Simulation summary

We ran MACE-MPA-0+D3(BJ) (machine-learned potential) on tetragonal SnCaSr2O [P4/mmm] and found that its B0 is 55 GPa.
We ran DFT (r2SCAN) on tetragonal InMnAg2S4 [I-4] and found that its B0 is 61 GPa.
When perovskite YTiO3 [Pnma] is calculated with PBEsol, Reuss's bound at 300 K, on the crystal relaxed again in that, the B0 is 188 GPa. Experiment gives it a bulk modulus of 163 GPa (orthorhombic perovskite (GdFeO3 type), 295 K, synchrotron powder XRD in diamond-anvil cell).
We ran r²SCAN+U on orthorhombic Cu2Ba3O5 [Immm] and found that its B0 is 97 GPa.
We ran DFT (r2SCAN) on tetragonal Sn2Pt9Sc [P4/mmm] and found that its B0 is 220 GPa.
When monoclinic BaSe2O5 (barium diselenite) [P2_1/c] is calculated with DFT (r2SCAN), the B0 is 39 GPa.
We ran DFT (r2SCAN) on ScZr3N4 [Pm-3m] and found that its B0 is 254 GPa.
When Ni3In [P63/mmc] is calculated with DFT (PBEsol), the B0 is 175 GPa.